Computed values

- MnTl2NaCl6 (space group I4/m): r2SCAN+U+rVV10 Curie temperature 18 K, molecular-field ordering temperature 23 K, asymptotic Curie temperature 23 K, spin-wave bandwidth 4.5 meV, spin wave stiffness parameter D_sw 25 meV Å², micromagnetic exchange constant 0.16 pJ/m
- GaMgF6 (space group Fm-3m): DFT (r2SCAN) Curie temperature 117 K, molecular-field ordering temperature 172 K, asymptotic Curie temperature 172 K, spin-wave bandwidth 803 meV
- OsMnNa2O6 (space group I4/m): DFT (r2SCAN) Curie temperature 388 K, molecular-field ordering temperature 454 K, asymptotic Curie temperature 454 K, spin-wave bandwidth 113 meV
- CrOF (space group Cmcm): r2SCAN+U+rVV10 Curie temperature 75 K, molecular-field ordering temperature 138 K, asymptotic Curie temperature 138 K, spin-wave bandwidth 39 meV
- SnRuCoNb (space group F-43m): DFT (r2SCAN) Curie temperature 267 K, molecular-field ordering temperature 315 K, asymptotic Curie temperature 264 K, spin-wave bandwidth 437 meV, spin wave stiffness parameter D_sw 429 meV Å², micromagnetic exchange constant 5.5 pJ/m
- Ca3Ni2V3O12 (space group I-42d): DFT (r2SCAN) Curie temperature 102 K, molecular-field ordering temperature 236 K, asymptotic Curie temperature -94 K, spin-wave bandwidth 236 meV, spin wave stiffness parameter D_sw 142 meV Å², micromagnetic exchange constant 0.72 pJ/m
- CuMn2P2O8 (space group P-1): r2SCAN+U Curie temperature 59 K, molecular-field ordering temperature 116 K, asymptotic Curie temperature -50 K, spin-wave bandwidth 92 meV, spin wave stiffness parameter D_sw 14 meV Å², micromagnetic exchange constant 0.33 pJ/m
- CaLa2VO6 (space group P21/c): r2SCAN+U Curie temperature 4.6 K, molecular-field ordering temperature 6.4 K, asymptotic Curie temperature 6.4 K, spin-wave bandwidth 6.3 meV, spin wave stiffness parameter D_sw 14 meV Å², micromagnetic exchange constant 0.04 pJ/m
- In2Ti5Sc (space group Amm2): DFT (r2SCAN) Curie temperature 358 K, molecular-field ordering temperature 572 K
- IrMgLa2O6 (space group P2_1/c): DFT (r2SCAN) Curie temperature 24 K, molecular-field ordering temperature 31 K, asymptotic Curie temperature 31 K, spin-wave bandwidth 27 meV, spin wave stiffness parameter D_sw 77 meV Å², micromagnetic exchange constant 0.25 pJ/m; vs measured: Curie-Weiss temperature = -19 K (from the magnetic susceptibility, on a polycrystal)
- MnNaF4 (space group P2_1/c): r2SCAN+U Curie temperature 21 K, molecular-field ordering temperature 40 K, asymptotic Curie temperature 40 K, spin-wave bandwidth 10 meV, spin wave stiffness parameter D_sw 6.6 meV Å², micromagnetic exchange constant 0.14 pJ/m; vs measured: Curie-Weiss temperature = -19 K (powder, magnetic susceptibility)
- PtY2GeSi (space group C2/m): DFT (r2SCAN) Curie temperature 114 K, molecular-field ordering temperature 173 K, asymptotic Curie temperature 173 K, spin-wave bandwidth 275 meV